First-principles data

MgInCl3 (Cmcm, #63) | HSE | computed band gap: 3.24 eV
RbGd2F7 (P-42_1m, #113) | GGA-PBE | density: 5.09 g/cm³ | energy above competing phases: 38 meV/atom | cohesive energy: 5.41 eV/atom
Sr2CoO4 (I4/mmm) | r2SCAN+U (remark: the magnetic order is undecided) | largest atomic moment: 2.51 μB | magnetisation: 0.38 T | size of the spin polarisation at Fermi level: 100 % | lead of parallel spins over the best other order: 2 meV per magnetic atom
Ru2Al3 (I4/mmm, #139) | r2SCAN, for the best-conducting or the mean polarisation | energy of the lowest plasmon for the best-conducting or the mean polarisation: 1.34 eV
Ca2PI (R-3m, #166) | PET-OMAD-S (machine-learned potential) | volume: 28.5 Å³/atom [experiment: volume = 29.75 Å³/atom (diffraction)]
cubic perovskite CsHgF3 | mBJ (remark: doubtful) | hole mass (harmonic mean over directions): 0.920 m_e
Na2Mn3F12 (P312, #149) | HSE | band gap by HSE06: 2.58 eV
Na2PbS2 (P-3m1) | DD-r2SCANH with spin-orbit coupling | computed band gap: 2.53 eV
Cs2Co2O5 (C2/m, #12) | r2SCAN+U | density: 3.66 g/cm³
KCrO2 (R-3m) | r2SCAN+U | largest atomic moment: 2.47 μB | magnetisation: 0.00 T | lead of parallel spins over the best other order: -3 meV per magnetic atom
Mg2Au3PaO6 (P6_3/mcm, #193) | r²SCAN | volume: 14.1 Å³/atom
Cs2Cr2O5 (I2_13, #199) | r2SCAN+U | volume: 20.0 Å³/atom
ordered SrBr0.5Cl1.5 (Pn-3m, #224) | r2SCAN+rVV10 | static dielectric constant: 7.7
ordered K0.5Na0.5AsTeO6 (P2, #3) | r2SCAN+rVV10 | bulk modulus: 71 GPa
CuAl (P6_3/mmc, #194), on the lattice of AgAl | GGA-PBEsol | resistivity times mean free path, ρλ (along c): 11.35 10⁻¹⁶ Ω m²
LiPN2 (I-42d), at 15 GPa | GGA-PBEsol | lattice constant a: 4.386 Å | lattice constant c: 7.070 Å | density: 3.220 g/cm³ | mean distance to the nearest neighbour: 1.711 Å | shortest distance from P to its first shell of neighbours: 1.621 Å | longest distance from P to its first shell of neighbours: 1.621 Å [experiment: LiPN2 (I-42d) at ambient pressure: a = 4.575, c = 7.118 Å (quoted from Schnick and Luecke)]
Li4Pt3AuH4 (P4/mmm, #123) | phonons alone in r2SCAN, at 300 K | mean free path of electrons at 300 K in r2SCAN: 29.2 nm
NaNCO (R3m, #160), -1% biaxial strain in the (11-20) plane | GGA-PBEsol | computed smallest direct gap: 4.581 eV
CsNiO2 (I-42d, #122) | r²SCAN | density: 5.30 g/cm³ | cohesive energy: 3.99 eV/atom
Ta2CSi (Pmm2, #25) | r²SCAN | volume: 14.4 Å³/atom
ordered Cd0.5Zn0.5GeAs2 (I-4, #82) | r2SCAN with independent particles and r2SCAN's gap, where absorption reaches 1 per μm | photon energy at which absorption reaches 1 per μm: 0.53 eV
NaTe2O6 (C2/m, #12) | r2SCAN, of the electrons alone, at long wavelengths | refractive index: 2.268 | birefringence: 0.311
spinel MgIn2S4 | HSE06@PBE | computed smallest direct gap: 2.702 eV
TmPt4In (F-43m, #216) | GGA-PBE | volume: 18.4 Å³/atom